DFT results

orthorhombic V2O5 [Pmmn], ε_biax = +1.5% in the (100) plane
functional: hybrid DFT (HSE06)
calculated Eg^dir: 3.816 eV
observed: unstrained V2O5 (Pmmn): smallest direct gap = 2.3 eV (powder, diffuse reflectance)

SnZnSe2 (tin zinc selenide), sheet, under an in-plane biaxial strain of +3.6%
functional: HSE06@PBE
calculated Eg^dir: 1.770 eV